First-principles data

Formula & Symmetry & Case & Method & Result & observed \\
\hline
Ru$_{2}$Zn$_{3}$Sn$_{2}$ & Pnma & - & r2SCAN meta-GGA & total DOS at the Fermi energy calculated with SOC 0.27 per eV per atom & - \\
InGaZnO4 & P2/m & Ga on Zn's site next to a vacancy of O, an ordered alloy & HSE06 hybrid DFT & metastable E(2+/3+) - E$_{VBM}$ 2.38 eV; metastable E$_{CBM}$ - E(2+/3+) 0.60 eV; metastable E(+/2+) - E$_{VBM}$ 1.99 eV; metastable E$_{CBM}$ - E(+/2+) 1.00 eV & - \\
Ag$_{2}$PdCr$_{2}$S$_{6}$ & C2/m & 600 K & r2SCAN meta-GGA & phonon frequency below which 50% of the heat is carried for a grain size of 100 nm 95 1/cm; phonon frequency below which 90% of the heat is carried for a grain size of 100 nm 174 1/cm & - \\
V$_{5}$Cr$_{4}$Mn & P4/mmm & - & r2SCAN meta-GGA & spectral reflectance R(λ) at 450 nm 57 %; spectral reflectance R(λ) at 550 nm 53 %; spectral reflectance R(λ) at 633 nm 51 %; spectral reflectance R(λ) at 650 nm 51 % & - \\
Cs2ThBr6 & P-3m1 & - & r2SCAN+rVV10 shifted to the HSE06 gap & E$_{onset}$ (direct absorption, α = 1/μm) 5.43 eV; calculated onset–gap separation (E$_{onset}$ − E$_{gap}$) 0.18 eV; E$_{onset}$ (direct absorption, α = 10/μm) 5.49 eV; direct-transition absorption coefficient α(589 nm) 0.00 per μm; theoretical maximum power conversion efficiency of a 0.5 μm thick solar cell from direct absorption 0.0 % & - \\
Cd$_{3}$Al$_{2}$Se$_{6}$ & R3 & - & HSE06 hybrid DFT & formation energy per atom -0.8 eV atom⁻¹ & - \\
MgHg$_{4}$Se$_{2}$Te$_{3}$ & R3m & same cell size and shape as MgCd$_{4}$Se$_{2}$Te$_{3}$ & r2SCAN meta-GGA & mean NN distance 2.733 Å; average of the 4 shortest interatomic distances from the Hg site 2.759 Å & - \\
double perovskite Ca$_{2}$CrSbO$_{6}$ & - & 600 K & r2SCAN+U & phonon frequency below which 50% of the heat is carried for a grain size of 100 nm 92 1/cm; phonon frequency below which 90% of the heat is carried for a grain size of 100 nm 293 1/cm & - \\
beta-manganese tetraborate & - & - & r2SCAN+U & d(log moment)/d(log volume) 0.03; hydrostatic bulk modulus 221 GPa & - \\
B2 HfRu & - & - & r2SCAN+D4 & formation energy per atom -0.9 eV atom⁻¹ & formation enthalpy -184 kJ/mol (by calorimetry) \\
Sr$_{2}$VN$_{3}$(010) & C2/c & outermost layer 2 Sr, subsurface 2 N & r2SCAN meta-GGA & specific surface energy 0.7 J/m^2 & - \\
ScPd$_{2}$Ga on AlN(0001) & - & - & r2SCAN meta-GGA & areal energy density of the interface 1.55 J/m^2 & - \\
ordered In0.25Ga0.25Al0.5N & R-3m & (0001) biaxial strain, ε = +2% & PBEsol on HSE06 bands with spin–orbit coupling & isotropically averaged electron mobility μ$_{e}$ at room temperature 422.3 cm² V⁻¹ s⁻¹; mean electron mobility in the plane of strain at room temperature 409.7 cm² V⁻¹ s⁻¹; out-of-plane electron mobility at room temperature under in-plane strain 447.6 cm² V⁻¹ s⁻¹; Tr(μ$_{h}$)/3 at room temperature 40.60 cm² V⁻¹ s⁻¹; average μ$_{h}$ in the strain plane at room temperature 26.96 cm² V⁻¹ s⁻¹; hole mobility μ$_{h}$ normal to the plane of strain at room temperature 67.90 cm² V⁻¹ s⁻¹ & - \\
LaTmO$_{3}$ & Pnma & - & r2SCAN shifted to the HSE06 gap & refractive index n$_{a}$ at 589 nm 2.00; n$_{b}$(589 nm) 1.97; refractive index at 589 nm for light polarized along c 2.02 & - \\
V$_{6}$MnCo & Cmmm & Cmmm ordering & HISS & electronic DOS in a window of about ±0.4 eV centered on the Fermi energy 0.690 states/eV per atom & - \\
Ba$_{2}$ScSb$_{2}$ & Ibam & - & r2SCAN+rVV10 & net magnetic moment μ 0.0 μB/atom & - \\
tetragonal strontium molybdate(001) & - & - & HSE06, as a correction to r2SCAN+rVV10 & surface HSE06 ionization potential 8.24 eV; surface HSE06 electron affinity 3.09 eV & - \\
ScMoCrMn3 & P63mc & u: 6.0, double counting: fixed, bands: r2scan, kelvin: 600 & r2SCAN+DMFT at 600 K with U = 6 eV and a fixed double counting & spectral weight on magnetic ions normalised to the total at the poorer edge of the DMFT energy gap, assigned 0 if there is no gap or a broad band sets it 0.00 % & - \\
PbCoHBP$_{2}$O$_{9}$ & P-1 & - & HSE06 hybrid DFT & calculated electronic band gap 5.0 eV & - \\
AgTiVO$_{5}$ & P-1 & - & r2SCAN meta-GGA & formation energy per atom -2.4 eV atom⁻¹ & - \\
AgCd$_{2}$GaS$_{4}$ & I-42m & Cd on the Ag site ($\mathrm{Cd_{Ag}}$), defect formation energy minimized over growth conditions & r2SCAN with HSE06 band edges & formation energy in the +1 charge state with the Fermi level at the valence band maximum -1.17 eV; formation energy in the 0 charge state with the Fermi level at the valence band maximum 0.90 eV & - \\
ZrHfSe$_{4}$ & P2/m & - & vdW-DF-C09 & volume 24 Å^3/atom & - \\
Ni$_{6}$SnSi & P4/mmm & - & r2SCAN meta-GGA & average Bader charge of Ni -0.17 e; average Bader charge of Sn 0.59 e; average Bader charge of Si 0.45 e & - \\
MgPtGe & F-43m & - & r2SCAN meta-GGA & total DOS at the Fermi energy calculated with SOC 0.43 per eV per atom & - \\